First-principles data

We ran TM on rhombohedral Hf1 Ni2 Si2 Ti1 [R3m] and found that its volume per atom is 14.8 Å^3/atom.
We ran r²SCANh on tetragonal Ag3 Cu1 S2 [I41/a] and found that its calculated energy gap is 1.93 eV. Experiment gives Ag3 Cu1 S2 (I41/amd) an optical gap of 1.05 eV (at room temperature, by diffuse reflectance, on a powder).
We ran r2SCAN meta-GGA on the HfTi/amorphous SiO2 interface (remark: a learned potential made the glass) and found that its effective gate work function φm,eff is 3.70 eV, its Φm of the separated electrode is 3.42 eV and its unrelaxed W_sep is 3.73 J/m^2.
When trigonal S4 Sn2 Te2 Zr1 [P-3m1] (at p = 6 GPa) is calculated with DFT-LDA, the electronic density of states near the Fermi level (within about 0.2 eV) is 0.393 states/eV per atom.
When tetragonal Ba1 Ca2 Y1 [P4/mmm] is calculated with DFT (PBEsol), the lowest Γ-point phonon frequency excluding acoustic modes (imaginary reported as negative) is 49.68 1/cm.
When Ba2SrZn9 [R-3m] is calculated with r2SCAN meta-GGA, the C_abs/V of a small sphere in water (400–700 nm) is 17 μm²/μm³ and the C_abs/V of a small sphere in water (700–1350 nm) is 5.9 μm²/μm³.
When Ir2Al8Ge [C2/m] is calculated with r2SCAN meta-GGA, the calculated energy gap is 0.00 eV.
We ran r²SCAN+rVV10 on trigonal C6H6IN [P32] and found that its volume per atom is 11.4 Å^3/atom. Measurements on it find a volume of 11.92 Å³/atom (100 K, diffraction).
When hexagonal Au1 Nb1 Se2 [P63/mmc] is calculated with r2SCAN meta-GGA, the volume per atom is 21.4 Å^3/atom.
When Ca2SiGeO6 [Pmc21] is calculated with MS0, the CBM effective mass is 0.47 m_e.
When tetragonal Au1 Nb1 Ti2 [P4/mmm] (with the lattice vectors of Zr2NbAu) is calculated with DFT-LDA, the electronic density of states near the Fermi level (within about 0.2 eV) is 1.295 states/eV per atom and the mean Fermi velocity ⟨vF⟩ is 2.769 10⁵ m/s.
We ran r2SCAN meta-GGA on C5H5Cl3Ti [P21/m] (at 1 GPa) and found that its CBM effective mass is 4.27 m_e.
We ran HSE06+SOC on p-type conduction in dolomite-type BaTi(BO3)2 and found that its 300 K Seebeck coefficient when doped to 1e+18 carriers per cubic centimeter is 635 μV/K, its 300 K Seebeck coefficient when doped to 1e+19 carriers per cubic centimeter is 437 μV/K, its 300 K Seebeck coefficient when doped to 1e+20 carriers per cubic centimeter is 245 μV/K and its 300 K Seebeck coefficient when doped to 1e+21 carriers per cubic centimeter is 84 μV/K.
When Pb3Zn2S5 [I4/mmm] is calculated with MACE-MPA-0 (machine-learned potential), the lowest Γ-point phonon frequency excluding acoustic modes (imaginary reported as negative) is -170.5 1/cm.
We ran HSE06 hybrid DFT on a Cl atom occupying an O site in a-O0.6Sr0.2Ti0.2 (remark: this method missed its lab check; a learned potential made the glass) and found that its spread (1σ) across sites of the vertical defect level above Ev for charge 0 to +1 is 0.25 eV.
We ran HSE06 hybrid DFT on O on N's site next to O on N's site in β-Si3N4 [P63/m] (remark: the host may rearrange around O_N–O_N(-2)) and found that its metastable (-1/-2) double acceptor level above the valence band is 4.00 eV and its metastable (-1/-2) double acceptor level below the conduction band is 1.78 eV.